According to r²SCAN+rVV10, VRbSe2 (Fddd, orthorhombic) has an elastic constant (C11) of 58.6 GPa, an elastic constant (C12) of 10.7 GPa, an elastic constant (C13) of 9.3 GPa, an elastic constant (C22) of 24.4 GPa, an elastic constant (C23) of 11.4 GPa and an elastic constant (C33) of 30.1 GPa.

At the DFT-r2SCAN level, magnesium aluminium oxide (P3m1, trigonal) shows a bulk modulus of 199 GPa. Measurements on MgAl2O4 (normal spinel, Fd-3m) find a bulk modulus of 193 GPa (literature compression study).